optB88-vdW predicts that Ir6MoV (No. 225) (remark: doubtful: it includes the strain energy of another functional's geometry) has a formation energy from the elements of -0.38 eV atom⁻¹.

r2SCAN predicts that PtCaGe (No. 44) (at a pressure of 1.5 GPa) has a V/N of 19.5 A^3/atom. As measured, PtCaGe (Pnma) at ambient pressure has a volume of 19.59 Å³/atom (diffraction).